Computed values

a learned potential, on a structure that the potential relaxed and DFT didn't predicts that VFe10Al4Bi (P4/mmm) has an equilibrium volume V_0 from ML force field relaxation only (no DFT relaxation) of 13.23 A^3/atom, a MLFF formation energy E_form of the MLFF-optimised structure without DFT re-optimisation of 0.017 eV per atom and an energy relative to competing phases from a machine-learning potential, on a geometry optimized with the potential but not with DFT of 231 meV per atom.
a learned potential, on a structure that the potential relaxed and DFT didn't predicts that arsenic(III) oxide (As2O3) (#167) has an equilibrium volume V_0 from ML force field relaxation only (no DFT relaxation) of 17.12 A^3/atom, a MLFF formation energy E_form of the MLFF-optimised structure without DFT re-optimisation of -1.296 eV per atom and an energy relative to competing phases from a machine-learning potential, on a geometry optimized with the potential but not with DFT of 85 meV per atom. Experimentally, As2O3 (P21/c) has a volume of 15.41 Å³/atom (diffraction). Experimentally, As2O3 (phase not stated) has a formation enthalpy of -656.8 kJ/mol, or -1.361 eV/atom.